DFT results

r²SCAN predicts that Sc3GeTe2 (C2/c) has a G-modulus of 45.2 GPa, a Young's modulus E of 112 GPa, a Poisson's ratio of 0.23, a ρ of 5.33 g/cm3, a hydrostatic bulk modulus of 69.7 GPa and a universal elastic anisotropy (A_U) of 0.52.
r²SCAN+rVV10 gives Ta2NiTe6 (C2/m) a G-modulus of 12.2 GPa, a Young's modulus E of 32.6 GPa, a Poisson's ratio of 0.33, a ρ of 8.07 g/cm3, a hydrostatic bulk modulus of 28.0 GPa and a universal elastic anisotropy (A_U) of 12.
r²SCAN gives Li2LaZn2Si2 (R-3m) a G-modulus of 53 GPa and a Young's modulus E of 120 GPa.
r²SCAN predicts that silver (Ag) has a G-modulus of 29.3 GPa, a Young's modulus E of 80.3 GPa, a Poisson's ratio of 0.37, a ρ of 10.4 g/cm3, a hydrostatic bulk modulus of 103 GPa and a universal elastic anisotropy (A_U) of 1.5. In the lab, it shows a shear modulus of 28 GPa (approximate), a Young's modulus of 78 GPa, a Poisson's ratio of 0.37 (fcc), a density of 10.49 g/cm³ (cubic) and a bulk modulus of 103.6 GPa.
r²SCAN predicts that NiBe2 (I4/mmm) has a G-modulus of 126 GPa and a Young's modulus E of 302 GPa.
r²SCAN predicts that HfZr2N (Cmc21) has a G-modulus of 78.4 GPa, a Young's modulus E of 198 GPa, a Poisson's ratio of 0.26, a ρ of 8.69 g/cm3, a hydrostatic bulk modulus of 139 GPa and a universal elastic anisotropy (A_U) of 0.24.
r²SCAN predicts that HfZrSnN (P-6m2) has a G-modulus of 81.2 GPa, a Young's modulus E of 207 GPa, a Poisson's ratio of 0.28, a ρ of 9.85 g/cm3, a hydrostatic bulk modulus of 153 GPa and a universal elastic anisotropy (A_U) of 0.13.
r²SCAN+rVV10 predicts that Ga3Te (R-3m) has a G-modulus of 22 GPa and a Young's modulus E of 59 GPa.
r²SCAN predicts that Ti2Ta4Cr11Si (P-3m1) has a G-modulus of 104 GPa and a Young's modulus E of 274 GPa.
r²SCAN gives Ca2SnO4 (Pbam) a G-modulus of 71.1 GPa, a Young's modulus E of 181 GPa, a Poisson's ratio of 0.27, a ρ of 4.79 g/cm3, a hydrostatic bulk modulus of 132 GPa and a universal elastic anisotropy (A_U) of 0.37. Experiment gives it a bulk modulus of 125 GPa (orthorhombic Pb2PtO4-type, 300 K, high-pressure synchrotron powder XRD).
r²SCAN+rVV10 predicts that C7H7CuNO6 (C2/c) has a G-modulus of 19.4 GPa, a Young's modulus E of 49.5 GPa, a Poisson's ratio of 0.28, a ρ of 2.24 g/cm3, a hydrostatic bulk modulus of 25.4 GPa and a universal elastic anisotropy (A_U) of 4.9.
r²SCAN+U gives Y7Mn8VTe8O48 (P-1) a G-modulus of 69 GPa and a Young's modulus E of 180 GPa.
r²SCAN+rVV10 predicts that K3CaY3Sc6Ni6Bi8Se3 (P3m1) has a G-modulus of 28 GPa and a Young's modulus E of 71 GPa.
r²SCAN+rVV10 predicts that Pb2MoO4(SO4) (I-4) has a G-modulus of 14 GPa and a Young's modulus E of 40 GPa.
r²SCAN gives Ba5MnN5 (C2/m) a G-modulus of 17.8 GPa, a Young's modulus E of 45.9 GPa, a Poisson's ratio of 0.29, a ρ of 4.97 g/cm3, a hydrostatic bulk modulus of 35.2 GPa and a universal elastic anisotropy (A_U) of 1.4.
r²SCAN+D4 gives smirnite (Bi2O2(TeO3)) a G-modulus of 30 GPa and a Young's modulus E of 75 GPa.
r²SCAN predicts that ThMn12-type YFe12 has a G-modulus of 67.6 GPa, a Young's modulus E of 175 GPa, a Poisson's ratio of 0.29, a ρ of 7.35 g/cm3, a hydrostatic bulk modulus of 140 GPa and a universal elastic anisotropy (A_U) of 0.05.
r²SCAN gives Hf3Ti2In4 (C2/m) a G-modulus of 45.0 GPa, a Young's modulus E of 118 GPa, a Poisson's ratio of 0.31, a ρ of 9.74 g/cm3, a hydrostatic bulk modulus of 103 GPa and a universal elastic anisotropy (A_U) of 3.1.
r²SCAN+U predicts that vanadium oxydifluoride (VOF2) (P1) has a G-modulus of 45.9 GPa, a Young's modulus E of 91.3 GPa, a Poisson's ratio of 0.00, a ρ of 3.49 g/cm3, a hydrostatic bulk modulus of 23.7 GPa and a universal elastic anisotropy (A_U) of 2.5. When VOF2 (phase not stated) is measured, the density is 3.396 g/cm³ (293 K, pycnometry).
r²SCAN predicts that Pb2GdAl3O8 (Pn-3m) has a G-modulus of 50.8 GPa, a Young's modulus E of 132 GPa, a Poisson's ratio of 0.30, a ρ of 6.08 g/cm3, a hydrostatic bulk modulus of 108 GPa and a universal elastic anisotropy (A_U) of 0.63.
r²SCAN gives CoNiIrGa (F-43m) a G-modulus of 52.2 GPa, a Young's modulus E of 145 GPa, a Poisson's ratio of 0.39, a ρ of 12.6 g/cm3, a hydrostatic bulk modulus of 212 GPa and a universal elastic anisotropy (A_U) of 14.
GGA-PBEsol predicts that LaRhGa2 (Cmmm) has a G-modulus of 31 GPa and a Young's modulus E of 83 GPa.
r²SCAN gives BaCo5As3 (Cmcm) a G-modulus of 61 GPa and a Young's modulus E of 149 GPa.
r²SCAN+rVV10 gives C20H8F12N2O8Ru2 (P-1) a G-modulus of 5.9 GPa, a Young's modulus E of 15.6 GPa, a Poisson's ratio of 0.31, a ρ of 2.31 g/cm3, a hydrostatic bulk modulus of 12.8 GPa and a universal elastic anisotropy (A_U) of 5.1.
r²SCAN gives AlMoSbO6 (P-31c) a G-modulus of 109 GPa, a Young's modulus E of 282 GPa, a Poisson's ratio of 0.29, a ρ of 5.97 g/cm3, a hydrostatic bulk modulus of 226 GPa and a universal elastic anisotropy (A_U) of 0.15.
r²SCAN gives BaPd2SbAs (I4/mmm) a G-modulus of 37.5 GPa, a Young's modulus E of 96.9 GPa, a Poisson's ratio of 0.29, a ρ of 7.88 g/cm3, a hydrostatic bulk modulus of 78.5 GPa and a universal elastic anisotropy (A_U) of 0.10.
r²SCAN predicts that Nb2W5Mo5 (C2/m) has a G-modulus of 129 GPa, a Young's modulus E of 334 GPa, a Poisson's ratio of 0.30, a ρ of 13.6 g/cm3, a hydrostatic bulk modulus of 276 GPa and a universal elastic anisotropy (A_U) of 0.18.
r²SCAN+rVV10 gives NiAs-type NiTe (P63/mmc) a G-modulus of 36 GPa and a Young's modulus E of 98 GPa.
r²SCAN predicts that half-Heusler ErPtBi has a G-modulus of 47.5 GPa, a Young's modulus E of 123 GPa, a Poisson's ratio of 0.30, a ρ of 12.9 g/cm3, a hydrostatic bulk modulus of 102 GPa and a universal elastic anisotropy (A_U) of 0.00.
r²SCAN+rVV10 predicts that BeCdSn2As4 (I-42m) has a G-modulus of 35 GPa and a Young's modulus E of 89 GPa.
r²SCAN gives CaLaPd2Pt6B2 (P6/mmm) a G-modulus of 70.3 GPa, a Young's modulus E of 186 GPa, a Poisson's ratio of 0.32, a ρ of 13.4 g/cm3, a hydrostatic bulk modulus of 176 GPa and a universal elastic anisotropy (A_U) of 0.34.
r²SCAN predicts that Rb8Ga5H15 (Fd-3) has a G-modulus of 9.1 GPa, a Young's modulus E of 22.1 GPa, a Poisson's ratio of 0.21, a ρ of 3.01 g/cm3, a hydrostatic bulk modulus of 12.9 GPa and a universal elastic anisotropy (A_U) of 0.11.